The first ionization energy of Cm is 5.99 eV. The first ionization energy of Bk is 6.20 eV. The first ionization energy of Cf is 6.28 eV. The first ionization energy of Es is 6.37 eV. In the gas phase, No has a first ionization energy of 6.63 eV as a free atom. For Lr, the first ionization energy is 4.96 eV.